compound, source, volume of the unit cell
"Yb2C3 (Pu2C3 type, I-43d, 40 atoms per cell, prepared at 70 kbar, 1300 C, X-ray diffraction)", experimental, "526 Å³, or 13.15 Å³ per atom"
"K2TaAgS4 (Fddd, 64 atoms per cell, diffraction)", experimental, "1772 Å³, or 27.69 Å³ per atom"
"EuPo (NaCl type, Fm-3m, 8 atoms per cell, 298 K)", experimental, "303.5 Å³, or 37.93 Å³ per atom"
"C5H5ON3 (P21/c, 56 atoms per cell, 291 K, diffraction)", experimental, "552.9 Å³, or 9.87 Å³ per atom"
"BeH8N2F4 (Pna21, 120 atoms per cell, 20 K, diffraction)", experimental, "914.2 Å³, or 7.62 Å³ per atom"
"Ag3AsS3 (C2/c, 56 atoms per cell, diffraction)", experimental, "1206 Å³, or 21.53 Å³ per atom"
"C5H5Cl3CuN (P-1, 30 atoms per cell, 293 K, diffraction)", experimental, "377.5 Å³, or 12.58 Å³ per atom"
"Ti2O3 (corundum, R-3c, hexagonal axes, Z = 6)", experimental, "313.2 Å³, or 10.44 Å³ per atom"
"Ti2In5 (P4/mbm, 14 atoms per cell, single crystal, X-ray diffraction)", experimental, "300 Å³, or 21.43 Å³ per atom"
"B (Pnnm, 28 atoms per cell, single crystal, synchrotron single-crystal X-ray diffraction)", experimental, "198.8 Å³, or 7.10 Å³ per atom"
"NaGeSbO5 (Pna21, Z = 8, diffraction)", experimental, "898.4 Å³, or 14.04 Å³ per atom"
"K6NbTlAs4 (Pnma, 48 atoms per cell, 293 K, diffraction)", experimental, "1514 Å³, or 31.54 Å³ per atom"
"Ba3In2O6 (I4/mmm, Z = 2, diffraction)", experimental, "380.5 Å³, or 17.29 Å³ per atom"
"YbB6 (cubic, Pm-3m, 7 atoms per cell)", experimental, "70.96 Å³, or 10.14 Å³ per atom"
"DyCrO4 (I41/amd, Z = 4, diffraction)", experimental, "320.1 Å³, or 13.34 Å³ per atom"
"Cs2TeCl6 (Fm-3m, Z = 4, diffraction)", experimental, "1140 Å³, or 31.65 Å³ per atom"
"YOCl (trigonal, YOF type, R-3m, hexagonal axes, Z = 6, single crystal)", experimental, "345.1 Å³, or 19.17 Å³ per atom"
"SrMnBi2 (I4/mmm, 16 atoms per cell, diffraction)", experimental, "485.2 Å³, or 30.32 Å³ per atom"
"HoGe2Pt (Immm, Z = 8, diffraction)", experimental, "604 Å³, or 18.88 Å³ per atom"
"Tl2PtCl6 (K2PtCl6 type, Fm-3m, 36 atoms per cell)", experimental, "929.7 Å³, or 25.83 Å³ per atom"
"Cu2Hg2SF6 (Fd-3m, 88 atoms per cell, diffraction)", experimental, "1237 Å³, or 14.06 Å³ per atom"
"Ba2Co(BO2)6 (R-3, hexagonal axes, Z = 3, diffraction structure determination)", experimental, "725 Å³, or 11.51 Å³ per atom"
"Y5Al3C4 (P4/mbm, Z = 2, single crystal, single-crystal diffraction)", experimental, "414.3 Å³, or 17.26 Å³ per atom"
"AlCu2Mn (L21 (Cu2AlMn type), Fm-3m, Z = 4, high-temperature form)", experimental, "210.3 Å³, or 13.15 Å³ per atom"
"PH3PbC2O3 (R-3, hexagonal axes, Z = 18, 296 K, diffraction)", experimental, "2380 Å³, or 13.22 Å³ per atom"
"CaH18C4O8Cl2 (C2/c, Z = 4, 293 K, diffraction)", experimental, "1252 Å³, or 9.49 Å³ per atom"
"Ca(BH4)2 (I-42d, I-42d, Z = 4, 495 K, X-ray powder diffraction)", experimental, "451.9 Å³, or 10.27 Å³ per atom"
"Sr7Au3 (P63mc, Z = 2, diffraction)", experimental, "760 Å³, or 38.00 Å³ per atom"
"PbO (P4/nmm, 4 atoms per cell, 30 K, diffraction)", experimental, "78.58 Å³, or 19.65 Å³ per atom"
"Bi2Pd (tetragonal beta phase, I4/mmm, 6 atoms per cell, single crystal, X-ray diffraction)", experimental, "147.3 Å³, or 24.55 Å³ per atom"
"Nb3RhSe6 (P6322, 20 atoms per cell, single crystal, single-crystal X-ray diffraction)", experimental, "385.5 Å³, or 19.27 Å³ per atom"
"Th3Si2 (P4/mbm, 10 atoms per cell, x-ray diffraction)", experimental, "255.2 Å³, or 25.52 Å³ per atom"